HfRhCuSn in F-43m by r2SCAN => rigidity modulus 24.7 GPa, modulus of elasticity in tension 70.7 GPa, Poisson's ratio σ 0.43, theoretical density 11.7 g/cc, incompressibility K 168 GPa, universal anisotropy index A^U 49
Zr2NiAl3 in R-3m by r2SCAN, from the Fermi surface => average plasma frequency ωp 1.98 eV
La3MgAlS7 in P63, Be on Al's site, in the growth that favours it most by r2SCAN with HSE06 band edges => defect formation energy at mid-gap 0.25 eV
PaRuPt₂ in P4/mmm by r2SCAN => mean imaginary dielectric constant ε₂ due to interband transitions at wavelengths of 800 to 2500 nm 23
NbPd2Pt5 in I4/mmm by r2SCAN => resistivity–mean free path product along the worst axis 19.2 ×10⁻¹⁶ Ω m²
BaMgAu₄Zn₂ in R-3m by r2SCAN => 5p-projected electron count per Ba site in the occupied bands 6.0, occupied Ba 5p band center relative to the Fermi level -13.65 eV, 5d-projected electron count per Au site in the occupied bands 9.8, occupied Au 5d band center relative to the Fermi level -4.74 eV, 3d-projected electron count per Zn site in the occupied bands 10, occupied Zn 3d band center relative to the Fermi level -7.57 eV
Ba₄PdGa₃ in Pmm2 by r2SCAN => incompressibility K 25.1 GPa
Y₂TiVO₆ in P2₁/c by r2SCAN+U => hole effective mass along b 3.2 mₑ, effective mass of holes at 3° to the c-axis 8.8 mₑ, effective mass of holes at 3° to the bc-plane normal 9.3 mₑ
SrIn₂WTe₆ in P1 by r2SCAN => theoretical density 5.96 g/cc, decomposition energy ΔEd (compound minus competing phases) 53 meV per atom, energy of cohesion 3.44 eV/atom, N(EF) 0.14 per eV per atom
TiSi₂O₆ in C2/c, P atom occupying a Si lattice site by r2SCAN with HSE06 band edges => luminescence band width at 300 K for capture of a hole by the defect with charge 0 0.56 eV
BaPd₂SnSe₄ in I-42m by r2SCAN+rVV10 => 5p-projected electron count per Ba site in the occupied bands 6.0, occupied Ba 5p band center relative to the Fermi level -13.10 eV, 4d-projected electron count per Pd site in the occupied bands 9.2, occupied Pd 4d band center relative to the Fermi level -2.34 eV, 5s-projected electron count per Sn site in the occupied bands 1.4, occupied Sn 5s band center relative to the Fermi level -8.16 eV
NaZnHP2O7 in P-1 by r2SCAN => rms displacement of Na along the a axis at 298 K 0.153 angstrom, root-mean-square displacement of sodium atoms along b at 298 K 0.167 angstrom, root-mean-square displacement of sodium along the c axis at 298 K 0.122 angstrom, rms displacement of Zn along the a axis at 298 K 0.086 angstrom, root-mean-square displacement of zinc atoms along b at 298 K 0.091 angstrom, root-mean-square displacement of zinc along the c axis at 298 K 0.101 angstrom
Ag₅F₂ in C2/m by r2SCAN => average net Bader charge per Ag atom 0.29 e, average net Bader charge per F atom -0.72 e
ZrNbPd₁₂Sb₂ in I4/mmm by PBEsol => longitudinal acoustic velocity (polycrystalline average) 4.971 km s⁻¹, transverse sound velocity vt of the polycrystalline aggregate 2.456 km s⁻¹, Debye temperature from elastic constants 328.4 K
Zr₂Pt₂GaBi in I-42d by PET-OMat-S (machine-learned potential) => average volume per atom 21.7 A^3/atom
Li₂SeI₆ in R-3, two-dimensional crystal, 3 layers thick by HSE06+D3 => computed band gap 2.55 eV
Ru₇IrO₁₆ in Immm, temp. 300 K by r2SCAN => phonon thermal conductivity 48 W/m-K, lattice thermal conductivity κ_pure of isotopically pure material 51 W/m-K, polycrystalline lattice thermal conductivity (100 nm grain size) 19 W/m-K, phonon thermal diffusivity Dph 17 mm²/s, volumetric heat capacity at constant volume 2.83 MJ/(m³ K), heat-capacity-weighted relative anharmonic linewidth (% of phonon frequency) 0.42
BaAu₂Ga₂ in P4/nmm, Al atom occupying a Ga lattice site (4-fold site), sublattice concentration 1/16 by optB88-vdW => near-Fermi-level density of states (DOS, window half-width ≈ 0.4 eV) 0.545 states/eV per atom
Nb₂MoAl₁₂ in Cm, +0.5% [010] uniaxial strain by r2SCAN => lattice constant a 5.307 angstrom, length of lattice vector b 18.03 angstrom, c lattice constant 5.254 angstrom, theoretical density 4.057 g/cc, average nearest-neighbor distance ⟨dNN⟩ 2.649 angstrom, shortest Mo–neighbor distance in the first coordination shell 2.587 angstrom
CaSc₂O₄(100) [Pnma]/Ga₂O₃(100) [C2/m] interface by r2SCAN+rVV10 with HSE06 band edges => valence-band offset (CaSc₂O₄ minus Ga₂O₃) 0.905 eV, conduction-band offset (CaSc₂O₄ minus Ga₂O₃) 1.93 eV
Al5P3Sb2 in R3m by r2SCAN => theoretical density 3.281 g/cc, average nearest-neighbor distance ⟨dNN⟩ 2.430 angstrom, lattice constant a 4.063 angstrom, c lattice constant 50.05 angstrom, mean bond length between the Al site and its 4 nearest neighbours 2.497 angstrom
PdTe in Fm-3m by r2SCAN => average volume per atom 21.6 A^3/atom [lab value: PdTe (P63/mmc): volume = 21.17 Å³/atom (diffraction)]
La₂Rh₂Au in P4/mbm by r2SCAN => g(EF) 0.62 per eV per atom
Er₂Ru₂O₇ in Fd-3m by r2SCAN => 5d-projected electron count per Er site in the occupied bands 1.1, occupied Er 5d band centre relative to the VBM -4.77 eV, 4d-projected electron count per Ru site in the occupied bands 5.8, occupied Ru 4d band centre relative to the VBM -3.63 eV, 2p-projected electron count per O site in the occupied bands 4.9, occupied O 2p band centre relative to the VBM -4.34 eV
BaW₂O₄(PO₄)₂ in P2₁/c by r2SCAN => average volume per atom 13.6 A^3/atom
RbPb₂Br₅ in I4/mcm by r2SCAN shifted to the HSE06 gap + spin-orbit coupling => ordinary-ray index of refraction at a wavelength of 589 nm 2.39, refractive index at 589 nm for light polarized along c 2.30
MnNi3Al4 in P4/mmm by r2SCAN => nearest-neighbour bond length d(Ni–Al) 2.47 angstrom, nearest-neighbour bond length d(Mn–Al) 2.65 angstrom
La4Sb2N in I4/mmm by r2SCAN+rVV10 => net magnetization 0.28 μB/atom
YAl₂GaN₄ in Cmmm by mTASK => conduction-band effective mass 0.41 mₑ
La(SH)₃ in P6₃/m by r2SCAN => nearest-neighbour bond length d(H–S) 1.34 angstrom, nearest-neighbour bond length d(La–S) 3.04 angstrom
Lu3GeB2AsO12 in R3, temperature: 300 by Boltzmann equation in PET-MAD, on a structure that the potential relaxed and DFT didn't => coherence fraction κC/κL at 300 K (MLIP, BTE) 4.79 %, Γ_4ph/Γ_total of heat-carrying modes (300 K, BTE, ML potential) 5.0 %, MLIP-BTE mean free path Λ50 at 50% thermal conductivity accumulation at 300 K 39.2 nm, a-axis lattice thermal conductivity at 300 K (BTE, machine-learned potential) 7.51 W/m-K, BTE-calculated LTC along the b axis at 300 K using a machine-learning force field (MLFF) 7.51 W/m-K, c-axis phonon thermal conductivity κph at T = 300 K (Boltzmann transport equation, MLFF) 5.49 W/m-K
ScNbIr₂Sb₂ in Pmn2₁, n-type conduction by r2SCAN + spin-orbit coupling (remark: The undoped crystal's own electrons and holes change the coefficient by 10 μV/K or more up to 10¹⁸ per cm³ at 600 K and up to 10¹⁹ at 900 K, and the second set's often at heavier doping and lower temperature too. Those values hang on the gap, and on giving electrons and holes the same relaxation time. HSE06 gives these bands a gap of 0.94 eV) => thermopower at 600 K for a doping level of 1e+18 cm⁻³ -444 μV/K, thermopower at 600 K for a doping level of 1e+19 cm⁻³ -392 μV/K, thermopower at 600 K for a doping level of 1e+20 cm⁻³ -207 μV/K, thermopower at 600 K for a doping level of 1e+21 cm⁻³ -65 μV/K